Simulation summary

At the OFR2 level, 2H-molybdenum diselenide (space group P63/mmc) shows a formation enthalpy of -0.73 eV/atom. Experimentally, it has a formation enthalpy of -234.2 kJ/mol (powder, 298.15 K, fluorine-combustion calorimetry).
According to rVV10, nickel ditelluride (space group R-3m) has a formation enthalpy of -0.13 eV/atom. As measured, NiTe2 (P-3m1) has a formation enthalpy of -21 kcal/mol (298 K).
According to vdW-DF3-opt2, LaPt2Al2 (space group P4/mmm) has a formation enthalpy of -1.03 eV/atom.
At the r²SCAN+U level, manganese(III) phosphate (space group Pnma) shows a formation enthalpy of -2.33 eV/atom.
According to r²SCAN, Ni2Zn3Ge (space group Fd-3m) has a formation enthalpy of -0.21 eV/atom.
According to r²SCAN+D3(BJ), WSn2S5Te (space group P3m1) has a formation enthalpy of -0.35 eV/atom.
At the r²SCAN level, VFe2Ni5 (space group Fmm2) shows a formation enthalpy of -0.08 eV/atom.
According to vdW-DF-cx, Hf6Ag5Au (space group Cmm2) (remark: doubtful: it includes the strain energy of another functional's geometry) has a formation enthalpy of -0.22 eV/atom.
According to r²SCAN, Ni3SnGe (space group R-3m) has a formation enthalpy of -0.22 eV/atom.
At the r²SCAN level, AlHf2O3 (space group P1) shows a formation enthalpy of -2.87 eV/atom.
At the revPBE level, La3CuGeSe7 (space group P63) shows a formation enthalpy of -1.37 eV/atom.
According to r²SCAN, Rb2NaPuO4 (space group P2/m) has a formation enthalpy of -2.31 eV/atom.